Simulation summary

[r2SCAN] ordered Si₀.₅Sn₀.₅ (space group P6₃mc), (0001)-plane biaxial strain: +2.25%: mean atomic volume = 28 Å³/atom
[GW (G₀W₀@PBEsol)] MgO (space group Fm-3m), +2% (110) biaxial strain, out-of-plane dimension fixed: theoretical direct band gap = 6.688 eV; vs measured: unstrained MgO (rock salt, Fm-3m): band gap 7.83 eV
[HSE06] LaMoO₆SrTi (space group Pc): theoretical minimum direct band gap = 2.07 eV, mass per unit volume = 6.22 g/cm3
[r2SCAN+U] Cs3Co3FeO8 (space group P-4): mean atomic volume = 19 Å³/atom
[PBEsol] CHf₂N₂W (space group P3m1), constrained to the Nb₂WCN₂ lattice: phonon-limited in-plane resistivity ρab at 300 K = 25.94 micro-ohm cm, ρph(300 K) along c = 102.8 micro-ohm cm, electron-phonon coupling parameter = 0.541, electronic mean free path ℓ at 300 K = 3.660 nm
[r2SCAN] Fe₃Mo₂O₁₈V₃ (space group P2₁/m) (remark: the magnetic order is undecided): maximum atomic magnetic moment μ_max = 3.87 μB, magnetisation μ0M = 0.00 T, E(lowest non-FM order) − E(FM) = -11 meV per magnetic atom
[LDA] AlCo₂Nb (space group P4/mmm): formation energy per atom = -0.4 eV per atom
[PBEsol] hcp Mg (space group P63/mmc) (remark: without LO-TO splitting): maximum zone-center phonon frequency (no LO-TO splitting) = 257 cm-1; vs measured: highest zone-centre phonon 7.23 THz (hcp, 290 K, Γ3+ mode, from force-constant fit to measured phonon data)
[MACE-MPA-0 (machine-learned potential)] As₂BIn₂Sb (space group I-4m2) (remark: doubtful: it relaxed to a cell whose proportions differ from the given one's by over 8%): elastic stiffness coefficient c11 = 59.87 GPa, elastic stiffness coefficient c12 = 34.21 GPa, elastic stiffness coefficient c13 = 61.08 GPa, elastic stiffness coefficient c33 = 94.69 GPa, elastic stiffness coefficient c44 = -0.86 GPa
[r2SCAN] F₇Lu₂Rb (space group Cccm): mean atomic volume = 16 Å³/atom
[PET-OMAD-S (machine-learned potential)] zinc-blende CdTe (space group F-43m), (001)-plane biaxial strain: +1%: lowest optical phonon frequency at Γ (imaginary shown as negative) = 141.0 cm-1, orientation-averaged phonon thermal conductivity at 300 K = 6.872 W/m·K, lattice thermal conductivity perpendicular to the c axis at 300 K = 6.911 W/m·K, lattice thermal conductivity in the c direction at 300 K = 6.796 W/m·K, direction-averaged lattice contribution to the thermal conductivity at 300 K with every element isotopically pure = 7.029 W/m·K; vs measured: unstrained CdTe (F-43m): thermal conductivity 7.5 W/(m K) (300 K); unstrained CdTe (sphalerite, F-43m): thermal conductivity 5.85 W/(m K) (300 K)
[r2SCAN] AgCd (space group P-62m): net magnetization = 0.0 μB/atom
[PBEsol] CdO₃Zr (space group R-3): G_Hill = 45.83 GPa, Young's modulus (Voigt–Reuss–Hill average) = 124.7 GPa, elastic stiffness coefficient c11 = 268.4 GPa, elastic stiffness coefficient c12 = 157.0 GPa, elastic stiffness coefficient c13 = 95.98 GPa
[r2SCAN] Li₂N₂Si (space group I-42d): mass per unit volume = 2.57 g/cm3, atomisation energy per atom = 4.55 eV per atom
[PBE+D3(BJ)] ordered InP₀.₅As₀.₅(110) (space group I-42d), 4.2 Å thick film (remark: doubtful: it includes the strain energy of another functional's geometry): surface energy per unit area = 0.6 J m⁻²
[HSE06] Rb₃Te₄V (space group I-43m): theoretical bandgap = 1.5 eV